SnSrN2 [No. 122] | r2SCAN (remark: signs depend on the cell's orientation) | electrons' part of the Pockels coefficient (r63) -1.10 pm/V | electrons' part of the Pockels coefficient (r41) -1.16 pm/V
ordered Ba0.8Sr0.2Cl2 [No. 87] | r²SCAN+rVV10 | field gradient Vzz (Ba) 0.70 ×10²¹ V/m² | field gradient's asymmetry (Ba) 0.85 | quadrupole coupling size (Ba) 4.01 MHz | highest NQR line (Ba) 2.24 MHz | field gradient Vzz (Sr) 0.018 ×10²¹ V/m² | field gradient's asymmetry (Sr) 0.00
fergusonite yttrium niobate [No. 15], Br replacing O (4-fold site), 1 out of 16 | r2SCAN | lattice constant a 7.251 Å | lattice constant b 11.14 Å | lattice constant c 5.215 Å | mean distance from the doped site to its nearest neighbour 2.685 Å | change in volume per atom 6.809 %
CoGe4 [No. 152], in the unit cell of RuGe4 | SevenNet-0 (machine-learned potential) | shear modulus (Hill average) 17.40 GPa | Young's modulus (Hill average) 46.83 GPa | elastic constant C11 73.65 GPa | elastic constant C12 44.03 GPa | elastic constant C13 35.89 GPa | elastic constant C33 76.76 GPa
AlGaAg [No. 156] | r2SCAN | states at the Fermi level per eV per atom of its element (Ag 4d) 0.046 | states at the Fermi level per eV per atom of its element (Ga 4s) 0.076 | states at the Fermi level per eV per atom of its element (Ga 4p) 0.24 | states at the Fermi level per eV per atom of its element (Al 3p) 0.21
C11H14ClN3O3S [P-1] | r²SCAN+rVV10 shifted to the HSE06 gap | computed onset above band gap 0.05 eV | onset of direct absorption at 10 per μm 2.76 eV | direct absorption at 589 nm 0.00 per μm | efficiency of an ideal solar cell 0.5 μm thick by direct absorption 7.5 %
EuCo4P3 [P4/mmm] | PBEsol | volume 13.2 Å³/atom
Al3Cu3Zr2Hf [No. 38] | r2SCAN | interband ε2 (3 eV) 14 | interband ε2 (5 eV) 11
CoMg6CuO8 [No. 123] | r²SCAN+U | quadrupole coupling size (Co) 106 MHz | highest NQR line (Co) 22.7 MHz
α-alumina, complex formed by Mg replacing Al and C replacing Al | HSE06 (remark: C_Al–Mg_Al(-4) has rearranged away from the named sites; the host may rearrange around C_Al–Mg_Al(-4); C_Al–Mg_Al(-4) may not be converged; another spin is within 0.1 eV) | net spin moment (charge -4) 0 μB
Sr2MnZrO6 [Fm-3m] | r²SCAN+U | bulk modulus 179 GPa
Ba2TeF2 [No. 164] | r2SCAN | volume 29.0 Å³/atom
Al2ZnGeN4 [No. 31] | the study of doping limits (r²SCAN, against HSE06's band edges) | p-type doping limit above the valence-band top 2.08 eV | n-type doping limit below the conduction-band bottom 1.404 eV
InSiTe [R-3m] | r²SCAN with spin–orbit coupling (remark: The undoped crystal's own electrons and holes change the coefficient by 10 μV/K or more up to 10¹⁸ per cm³ at 600 K and up to 10¹⁹ at 900 K, and the second set's often at heavier doping and lower temperature too. Those values, of which some even have their sign reversed, hang on the gap, and on giving electrons and holes the same relaxation time. r2SCAN usually makes a gap too narrow. HSE06 gives these bands a gap of 0.78 eV) | undoped Seebeck coefficient (300 K) -244 μV/K | undoped Seebeck coefficient (600 K) -147 μV/K | undoped Seebeck coefficient (900 K) -115 μV/K
GaNa3H6 [No. 36] | r²SCAN shifted to the HSE06 gap | refractive index at long wavelengths 1.62 | electronic permittivity 2.61 | refractive index at 589 nm 1.66 | birefringence at long wavelengths 0.027 | birefringence at 589 nm 0.033 | Abbe number 21
amorphous Si0.84Al0.16O0.591N0.886 | r²SCAN with HSE06's shift (remark: a learned potential made the glass) | computed Tauc gap 4.899 eV | refractive index at 633 nm 1.859
Fm-3m Rh2P(111) on P-6m2 WC(10-10) | r²SCAN+rVV10 | work of separation 3.59 J/m² | shortest distance across 2.04 Å | contact potential -0.714 eV
PbIn2CaCl6 [No. 146] | MS2 | mean electron mass 1.37 m_e
IrMn4Ta [No. 216] | r2SCAN | mean spins with what they induce (Mn) 2.85 μB
Cu2AgAsS4 [No. 31] | HSE06 | computed smallest direct gap 1.355 eV
stannite copper zinc germanium sulfide | r²SCAN with spin-orbit coupling | spin splitting at the valence edge in r2SCAN 0.000 meV | linear coefficient of the valence edge's spin splitting in r2SCAN 0.06 eV Å | share of Rashba's pattern in the valence edge's spins in r2SCAN 0.00 % | spin splitting at the conduction edge in r2SCAN 0.000 meV | linear coefficient of the conduction edge's spin splitting in r2SCAN 0.09 eV Å
V9ZrHf2 [No. 166] | r2SCAN | site moments (Zr) 0.09 μB
La5Te7 [No. 12] | r²SCAN+rVV10 | resistivity times mean free path along worst axis 351 ×10⁻¹⁶ Ω m²
ScMg5Pd6 [P2/m] | r2SCAN | resistivity times mean free path along worst axis 13.7 ×10⁻¹⁶ Ω m²
zinc-blende cadmium selenide, (331) facet | r²SCAN+rVV10 (remark: may be polar) | surface energy 0.64 J/m2
Ni4Nb3As4 [No. 6] | r2SCAN | states at the Fermi level 0.57 per eV per atom
LiRb2PO4 [No. 36] | r2SCAN | volume 15.6 Å³/atom; vs lab value: volume = 15.45 Å³/atom (296 K, diffraction)
InY3S6 [No. 58] | r2SCAN | distance to the next valence band 0.00 eV
CoMoTi6 [No. 139] | r²SCAN with spin–orbit coupling | orbital moments (spins along c, Co) 0.042 μB
Ho2CuGe4O12 [P-1], at 600 K | r2SCAN | frequency below which heat is carried (50%) 53 cm-1 | frequency below which heat is carried (90%) 235 cm-1
RbCdSb [P63/mmc] | r²SCAN+rVV10 | mean Bader basin volume (Rb) 30.3 Å³ | mean Bader basin volume (Cd) 30.3 Å³ | mean Bader basin volume (Sb) 48.4 Å³
Pu2ThI6 [No. 160] | r²SCAN+rVV10 | nearest neighbours (Pu–I) 3.17 Å | nearest neighbours (Th–I) 3.22 Å